1. Cu1 F6 Nb1 (Fm-3m): DFT (LDA) lowest optical phonon at the zone centre (negative if imaginary) -102.8 cm⁻¹
2. Ag3 Au1 Se2 (R32), [11-20] axis strained uniaxially by -1%: DFT-PBEsol lowest optical phonon at the zone centre (negative if imaginary) 55.72 cm⁻¹
3. H6 K2 O6 Pb1 (R-3): DFT-r2SCAN hole mass (in the ab plane) 7.2 m_e, hole mass (along c) 2.8 m_e
4. Ge4 La3 Zn2 (C2/m): DFT-r2SCAN electrons per atom (filled shells, Ge 4s) 1.4, band centre from the Fermi level (filled shells, Ge 4s) -9.02 eV, electrons per atom (filled shells, Ge 4p) 3.1, band centre from the Fermi level (filled shells, Ge 4p) -2.95 eV
5. I6 Pb1 Sn2 (R-3m): r2SCAN+rVV10 energy above hull 0.0 meV/atom, cohesive energy 2.68 eV/atom, density 5.40 g/cm³, formation energy with spin-orbit coupling -0.550 eV/atom
6. rock-salt PbSe (Fm-3m): MS2 elastic constant C33 137 GPa, elastic constant C44 17.2 GPa, elastic constant C66 17.2 GPa [expt.: C44 = 15.9 GPa (300 K)]
7. Al1 O8 P2 Sr1 (P-3m1): DFT-r2SCAN (remark: has imaginary modes; may be too low, without LO-TO splitting) highest phonon frequency 1127 cm-1
8. Ho1 N3 O9 (P2₁/c): DFT-HSE06 (remark: 4f levels left out) theoretical least direct gap 5.35 eV
9. Ge1 Na2 Pb1 Se4 (Cm), biaxially strained by +1.5% in the (010) plane: SevenNet-l3i5 (machine-learned potential) lowest optical phonon at the zone centre (negative if imaginary) 38.80 cm⁻¹
10. C3 Hf6 N2 O1 (C2/m): DFT-r2SCAN states at the Fermi level 0.22 per eV per atom
11. In1 S6 Zr3 (P2₁/m): DFT-r2SCAN mean Bader charge (In) 0.81 e, mean Bader charge (Zr) 2.10 e, mean Bader charge (S) -1.18 e
12. As2 Fe1 O7 (C2): r2SCAN+U volume 12.2 Å³ per atom
13. Co2 Ni4 Pd1 Pt1 (Pmmm): DFT-PBEsol theoretical band gap 0.00 eV
14. wurtzite MgSe (P6₃mc): BEEF-vdW volume 27.2 Å³ per atom
15. Ti7Ni6 (R-3m): DFT-r2SCAN lattice constant a 4.834 Å, lattice constant c 25.93 Å, density 6.524 g/cm³, mean distance to the nearest neighbour 2.509 Å, shortest distance between two atoms 2.377 Å
16. Ga1 In1 O6 Zn3 (R3m): DFT-r2SCAN strongest infrared line 350 cm-1, strongest infrared line's intensity 1647 km/mol, total infrared intensity 6121 km/mol, highest polar longitudinal frequency 639 cm-1